First-principles data

r2SCAN+rVV10 run on Nb2Cs5S4Cl9 (No. 71) finished: vibrational entropy at 50 K = 136 J/(mol K), vibrational entropy at 100 K = 316 J/(mol K), vibrational entropy at 200 K = 584 J/(mol K), vibrational entropy at 298 K = 764 J/(mol K), vibrational entropy at 600 K = 1098 J/(mol K), vibrational entropy at 1000 K = 1350 J/(mol K)
PBEsol+DMFT run on TiBaAs2 (No. 194), +3.6% equibiaxial strain in (0001) finished: electronic specific heat coefficient = 2.584 mJ/(mol K²)
r2SCAN+rVV10 run on PtMnSb6 (No. 12) finished: convex hull distance ΔE_hull = 57 meV atom⁻¹, crystal binding energy relative to isolated atoms = 3.50 eV/atom, total DOS at the Fermi energy = 0.39 per eV per atom, band value of the electronic specific heat coefficient = 7.28 mJ/(mol K²), density = 7.81 g/cm3, ΔEf with SOC = -0.193 eV/atom
PBEsol+DMFT run on AlFe3V2 (110) surface (No. 123), thickness t = 8.0 Å finished: electronic specific heat coefficient = 17.130 mJ/(mol K²)
r2SCAN+rVV10 run on InBa2GeTe5 (No. 36) finished: convex hull distance ΔE_hull = 75 meV atom⁻¹, crystal binding energy relative to isolated atoms = 3.68 eV/atom, total DOS at the Fermi energy = 0.36 per eV per atom, band value of the electronic specific heat coefficient = 7.56 mJ/(mol K²), density = 5.78 g/cm3, ΔEf with SOC = -1.046 eV/atom
DFT (r2SCAN) run on fluor-topaz (Al2SiO4F2) finished: Cv (T = 50 K) = 5.4 J/(mol K), Cv (T = 100 K) = 33.3 J/(mol K), Cv (T = 200 K) = 99.0 J/(mol K), Cv (T = 298 K) = 142.2 J/(mol K), Cv (T = 600 K) = 196.2 J/(mol K), Cv (T = 1000 K) = 213.3 J/(mol K) [measured: heat capacity = 153.8 J/(mol K) (topaz, 285 to 373 K, mean over range, colourless transparent)]
DFT (r2SCAN) run on Pt4Sc3Ca (No. 123) finished: convex hull distance ΔE_hull = 0.0 meV atom⁻¹, crystal binding energy relative to isolated atoms = 5.85 eV/atom, total DOS at the Fermi energy = 0.49 per eV per atom, band value of the electronic specific heat coefficient = 9.28 mJ/(mol K²), density = 10.68 g/cm3, ΔEf with SOC = -1.210 eV/atom
DFT (r2SCAN) run on AlZn2Cu3 (No. 65) finished: convex hull distance ΔE_hull = 13 meV atom⁻¹, crystal binding energy relative to isolated atoms = 3.20 eV/atom, total DOS at the Fermi energy = 0.20 per eV per atom, band value of the electronic specific heat coefficient = 2.76 mJ/(mol K²), density = 7.67 g/cm3
DFT (r2SCAN) run on FeCr4V5 (No. 123) finished: convex hull distance ΔE_hull = 14 meV atom⁻¹, crystal binding energy relative to isolated atoms = 4.22 eV/atom, total DOS at the Fermi energy = 0.71 per eV per atom, band value of the electronic specific heat coefficient = 16.7 mJ/(mol K²), density = 6.78 g/cm3
DFT (r2SCAN) run on Am8Sb3O8 (No. 12) finished: convex hull distance ΔE_hull = 5 meV atom⁻¹, crystal binding energy relative to isolated atoms = 5.14 eV/atom, total DOS at the Fermi energy = 0.79 per eV per atom, band value of the electronic specific heat coefficient = 35.3 mJ/(mol K²), density = 10.51 g/cm3, ΔEf with SOC = -2.651 eV/atom
DFT (r2SCAN) run on BaLu2S4 (Pnma) finished: vibrational entropy at 50 K = 27.3 J/(mol K), vibrational entropy at 100 K = 81.2 J/(mol K), vibrational entropy at 200 K = 172.2 J/(mol K), vibrational entropy at 298 K = 235.2 J/(mol K), vibrational entropy at 600 K = 352.8 J/(mol K), vibrational entropy at 1000 K = 441.0 J/(mol K)
DFT (r2SCAN) run on Al4Pt2Co (No. 166) finished: convex hull distance ΔE_hull = 1 meV atom⁻¹, crystal binding energy relative to isolated atoms = 5.28 eV/atom, total DOS at the Fermi energy = 0.18 per eV per atom, band value of the electronic specific heat coefficient = 2.94 mJ/(mol K²), density = 9.02 g/cm3, ΔEf with SOC = -0.920 eV/atom
PBEsol+DMFT run on NbAuB (P-62m), on the lattice of NbNiB finished: electronic specific heat coefficient = 3.369 mJ/(mol K²)
PET-OMAD-S (machine-learned potential) run on MgSO4 (No. 141) finished: lowest zone-center optical phonon frequency (negative if imaginary) = 89.46 cm⁻¹, linear CTE α_avg (300 K) = 15.41 ppm/K, basal-plane linear expansion coefficient α⊥ at 300 K = 20.17 ppm/K, linear thermal expansion coefficient parallel to the c axis at 300 K = 5.905 ppm/K, mode-averaged Grüneisen parameter at T = 300 K = 1.491, isobaric heat capacity Cp at T = 300 K = 100.44 J/(mol K) [measured: MgSO4 (Cmcm): linear thermal expansion coefficient = 12.5 10⁻⁶/K (300 K, neutron powder diffraction), linear thermal expansion coefficient = 24.3 10⁻⁶/K (along c, 300 K, neutron powder diffraction); MgSO4 (phase not stated): heat capacity = 96.5 J/(mol K) (298 K)]
r2SCAN+U+rVV10 run on Fe2Cs3Br8 (No. 12) finished: convex hull distance ΔE_hull = 49 meV atom⁻¹, total DOS at the Fermi energy = 0.71 per eV per atom, band value of the electronic specific heat coefficient = 21.8 mJ/(mol K²), density = 3.96 g/cm3
DFT (r2SCAN) run on Zn3Co2La2 (No. 12) finished: convex hull distance ΔE_hull = 150 meV atom⁻¹, crystal binding energy relative to isolated atoms = 3.23 eV/atom, total DOS at the Fermi energy = 0.57 per eV per atom, band value of the electronic specific heat coefficient = 9.38 mJ/(mol K²), density = 7.33 g/cm3
DFT (r2SCAN) run on Ga3Ca3Si2 (No. 63) finished: convex hull distance ΔE_hull = 39 meV atom⁻¹, crystal binding energy relative to isolated atoms = 3.56 eV/atom, total DOS at the Fermi energy = 0.31 per eV per atom, band value of the electronic specific heat coefficient = 5.92 mJ/(mol K²), density = 3.53 g/cm3
DFT (r2SCAN) run on InB5O10H2 (No. 5) finished: vibrational entropy at 50 K = 5 J/(mol K), vibrational entropy at 100 K = 27 J/(mol K), vibrational entropy at 200 K = 88 J/(mol K), vibrational entropy at 298 K = 157 J/(mol K), vibrational entropy at 600 K = 351 J/(mol K), vibrational entropy at 1000 K = 542 J/(mol K)
PBEsol+DMFT run on Sn6Fe4Y (No. 121) finished: electronic specific heat coefficient = 78.65 mJ/(mol K²)
DFT (r2SCAN) run on Ga6Mg (No. 123) finished: convex hull distance ΔE_hull = 103 meV atom⁻¹, crystal binding energy relative to isolated atoms = 2.64 eV/atom, total DOS at the Fermi energy = 0.34 per eV per atom, band value of the electronic specific heat coefficient = 5.67 mJ/(mol K²), density = 5.68 g/cm3
r2SCAN+U run on Mn2Sr3O7 (No. 139) finished: vibrational entropy at 50 K = 10 J/(mol K), vibrational entropy at 100 K = 53 J/(mol K), vibrational entropy at 200 K = 155 J/(mol K), vibrational entropy at 298 K = 244 J/(mol K), vibrational entropy at 600 K = 428 J/(mol K), vibrational entropy at 1000 K = 576 J/(mol K)
PBEsol+DMFT run on MoTiN2 (No. 123) finished: electronic specific heat coefficient = 6.792 mJ/(mol K²)
DFT (r2SCAN) run on Zr7Ca2O16 (No. 148) finished: average atomic volume at 300 K = 12.55 Å³/atom, theoretical density at a temperature of 300 K = 5.16 g/cm3, static bulk modulus = 185 GPa, bulk modulus K at T = 0 K = 180 GPa, bulk modulus K at T = 300 K = 177 GPa, heat capacity at constant pressure (T = 300 K) = 490 J/(mol K)
DFT (r2SCAN) run on SbOF3 (No. 19) finished: Cv (T = 50 K) = 20.0 J/(mol K), Cv (T = 100 K) = 48.0 J/(mol K), Cv (T = 200 K) = 81.5 J/(mol K), Cv (T = 298 K) = 98.0 J/(mol K), Cv (T = 600 K) = 116.0 J/(mol K), Cv (T = 1000 K) = 121.5 J/(mol K)